Cu2HgSnSe4 (Pmn21) / r²SCAN+rVV10 / vibrational free energy F_vib at T = 50 K 23 meV atom⁻¹ / vibrational free energy F_vib at T = 100 K 16 meV atom⁻¹ / vibrational free energy F_vib at T = 200 K -11 meV atom⁻¹ / vibrational free energy F_vib at T = 298 K -48 meV atom⁻¹ / vibrational free energy F_vib at T = 600 K -208 meV atom⁻¹ / vibrational free energy F_vib at T = 1000 K -480 meV atom⁻¹
Mn(C3H6O)2(SCN)2 (P-1) / r²SCAN+rVV10 / number of 2p electrons per nitrogen atom in filled states 3.8 / occupied N 2p band center relative to the valence band maximum -4.50 eV / number of 1s electrons per hydrogen atom in filled states 0.6 / occupied H 1s band center relative to the valence band maximum -5.77 eV / number of 3d electrons per manganese atom in filled states 5.2 / occupied Mn 3d band center relative to the valence band maximum -2.12 eV
intermetallic Zr2IrCu (Pmc2_1) / DFT-r2SCAN / reflectance at 450 nm 49 % / reflectance at 550 nm 51 % / reflectance at 633 nm 54 % / reflectance at 650 nm 54 %
TiO(SO4) (Pnma), (101) surface plane, O termination above 2 O and S / DFT-r2SCAN / theoretical band gap at the surface 1.66 eV
Ba2PdMoTe4 (barium palladium molybdenum telluride) (P6_3/m) / DFT-r2SCAN (remark: the magnetic order is undecided) / total magnetic moment per atom 0.0 μB per atom
zircon (ZrSiO4), substitutional P impurity at the Si site complexed with a substitutional N impurity at the O site (P_Si–N_O) / DFT-HSE06 (remark: the host may rearrange around N_O–P_Si(+3)) / total magnetisation (charge state +3) 1 μ_B
C14H11FN2OS (P-1) / r²SCAN+rVV10 / energy separation ΔE to the next valence band 0.17 eV
Ba2IrO4 (barium iridium oxide) (P4/mmm) / DFT-PBEsol / maximum spin magnetic moment on a single atom 1.530 μ_B [experiment: Ba2IrO4 (I4/mmm): ordered moment = 0.34 μB (for Ir, muon spin rotation)]